ordered Mg0.75Zn0.25Te (space group P-43m, No. 215) by DD-r2SCANH with spin-orbit coupling -> DD-r2SCANH minimum direct gap minus fundamental gap 0.00 eV
HgSn2ZnSe4 (space group C2/m) by LDA (remark: without LO-TO splitting) -> highest optical phonon frequency at Γ 162 cm⁻¹
WSTe, sheet, two layers, turned 180°, S over Te by r2SCAN+D3(BJ) -> binding energy per unit area between the two layers 0.313 J m⁻²
VH2 (111)/Sr2Sn (100) stack by r2SCAN+rVV10 -> d_min (film–substrate) 2.52 Å, potential step due to the interface dipole 2.12 eV
Fr5IrO6 (space group C2/m) by r2SCAN -> abs(m_spin) on Ir (SOC) 0.69 μ_B, net spin moment with SOC 1.85 μB per formula unit
NbSi2C3 (space group I-4m2, No. 119) by HSE06 -> density of states within about 0.2 eV of the Fermi energy 0.318 states/eV per atom
C15H17AgN2O2S (space group P-1) by r2SCAN -> r²SCAN energy gap without spin-orbit interaction 3.01 eV
La2MgNi4Si3 (space group P-4m2, No. 115) by r2SCAN -> CIELAB lightness L* 75, a* value -2, b* coordinate in CIELAB colour space 4, CIELAB chroma 4
InAl3Sb2P2 (space group P3m1, No. 156), +1.5% uniaxial strain parallel to [1-100] by PBEsol -> volume per atom 26.0 Å³/atom
Ni5P6TeO24 (space group R3, No. 146) by r2SCAN+U -> Ni 3d orbital occupancy per atom 8.1, DOS-weighted average of E − E_VBM over occupied Ni 3d states -2.82 eV, P 3p orbital occupancy per atom 1.0, DOS-weighted average of E − E_VBM over occupied P 3p states -5.33 eV, Te 5s orbital occupancy per atom 0.7, DOS-weighted average of E − E_VBM over occupied Te 5s states -12.14 eV
TcClF3 (space group P-1, No. 2) by r2SCAN+rVV10 -> formation enthalpy -1.99 eV/atom
CaLi2Zn2 (space group I4/mmm, No. 139) by PET-OMat-S (machine-learned potential) -> lowest zone-center optical phonon frequency (negative if imaginary) -69.68 cm⁻¹
C14H13N3O3 (space group Cc, No. 9) by HSE06 -> calculated band gap 2.64 eV
Cu7Ge3 (space group C2/m, No. 12) by r2SCAN -> modulus of elasticity in shear 35.4 GPa, Young modulus 97.5 GPa, Poisson's ratio (μ) 0.38, density 8.62 g cm⁻³, bulk modulus (K) 134 GPa, universal anisotropy index A^U 0.30
Tb2Ti2O5S2 (space group I4/mmm, No. 139), point defect V_Ti by r2SCAN with HSE06 band edges -> number of unpaired electrons in the -3 charge state 1, number of unpaired electrons in the -4 charge state 0.00
Cd0.625Zn0.375S–Hg0.1875Zn0.8125S0.5625Se0.4375 heterointerface (substrate: GaAs(001)) by HSE06 with spin–orbit coupling -> conduction band lineup (Hg0.1875Zn0.8125S0.5625Se0.4375 measured from Cd0.625Zn0.375S) 0.0983 eV, valence band lineup (Cd0.625Zn0.375S measured from Hg0.1875Zn0.8125S0.5625Se0.4375) -0.487 eV, calculated band gap of Cd0.625Zn0.375S 2.43 eV, calculated band gap of Hg0.1875Zn0.8125S0.5625Se0.4375 2.04 eV
Cs2CuAl3F12 (space group R-3m) by r2SCAN -> convex hull distance ΔE_hull 36 meV per atom, cohesive energy E_c 4.90 eV/atom, density 4.13 g cm⁻³
Zr3Ti4As4 (space group Immm) by r2SCAN -> volume-normalized absorption cross section of a small nanosphere in water (400–700 nm) 15 μm²/μm³, volume-normalized absorption cross section of a small nanosphere in water (700–1350 nm) 5.0 μm²/μm³
Ga5Al2Sb7 (space group I-4m2, No. 119), point defect Sn_Sb (site 4 of 4), doped with 7.14% tin by HSE06 -> calculated widest band gap in the vicinity of the Fermi level 0.798 eV, calculated occupied-unoccupied gap 0.000 eV
Cs2PdHgCl6 (space group I4/mmm, No. 139), (1 0 0) slab, 3.7 Å thick layer by optB88-vdW (remark: doubtful: it includes the strain energy of another functional's geometry) -> E_surf 0.31 J m⁻²
hexagonal zirconium(II) oxide (space group P-62m, No. 189) by PBEsol -> density of states within about 0.2 eV of the Fermi energy 0.052 states/eV per atom
DyMoC2 (space group Pnma, No. 62) by r2SCAN -> interband imaginary permittivity ε″ at 0.5 eV 54, interband imaginary permittivity ε″ at 0.75 eV 34, interband imaginary permittivity ε″ at 1 eV 19, interband imaginary permittivity ε″ at 1.25 eV 15, interband imaginary permittivity ε″ at 1.5 eV 21, interband imaginary permittivity ε″ at 2 eV 19
SrCaSb (space group I4/mmm, No. 139), at 300 kelvin by r2SCAN+rVV10 -> phonon thermal conductivity along the a axis 5.0 W/(m K), phonon thermal conductivity along b 5.0 W/(m K), κ_lat (c axis) 3.0 W/(m K)
Hg2GeF8 (space group C2/m) by r2SCAN -> volume per atom 13.4 Å³/atom
Cu2HgSnS4 (space group Pmn21, No. 31), hole transport by r2SCAN with spin–orbit coupling (remark: The undoped crystal's own electrons and holes change the coefficient by 10 μV/K or more up to 10¹⁹ per cm³ at 300 K, up to 10²⁰ at 600 K and up to 10²⁰ at 900 K, and the second set's often at heavier doping and lower temperature too. Those values, of which some even have their sign reversed, hang on the gap, and on giving electrons and holes the same relaxation time. r2SCAN usually makes a gap too narrow. HSE06 gives these bands a gap of 0.74 eV) -> S at carrier concentration 1e+18 cm⁻³ and T = 300 K -67 uV/K, S at carrier concentration 1e+19 cm⁻³ and T = 300 K 131 uV/K, S at carrier concentration 1e+20 cm⁻³ and T = 300 K 187 uV/K, S at carrier concentration 1e+21 cm⁻³ and T = 300 K 74 uV/K
NdPt4In (space group F-43m, No. 216) by r2SCAN -> free-carrier plasma energy without interband screening 3.47 eV, solar absorptivity of the opaque material 42 %, luminous transmittance T_lum for a 10 nm thin film 15 %, mean imaginary part of the interband dielectric function from 800 to 2500 nm 39
NbSeF2 (space group P-1) by r2SCAN+rVV10 -> volume per atom 18.4 Å³/atom
MgCu8Ga3 (space group P3m1, No. 156) by r2SCAN -> width of the hyperbolic frequency range 0.00 eV, mean imaginary part of the interband dielectric function from 800 to 2500 nm 65
Sc0.233Hf0.767N (space group Fm-3m), random alloy by r2SCAN -> mean Sc–N NN distance 2.26 Å, mean Hf–N NN distance 2.26 Å
RhPt2Zn (space group Cmmm) by r2SCAN (remark: metallic, and in good metals electrons carry most of the heat) -> ratio of bulk modulus to shear modulus 2.37, longitudinal wave speed c_L 4.82 km s⁻¹, shear-wave speed c_s 2.51 km s⁻¹, mean sound velocity v_m 2.80 km s⁻¹, Debye temperature θ_D 343 K, κ_L,min 0.93 W/(m K)
olivine ferric orthophosphate by r2SCAN+U -> volume per atom 11.5 Å³/atom; vs observed: volume 11.32 Å³/atom (diffraction)
TcTe2O6 (space group P4bm, No. 100) by r2SCAN -> max. atomic moment 1.40 μ_B, saturation magnetic polarisation J_s 0.00 T, energy by which FM order is favored over the best competing order -353 meV per magnetic atom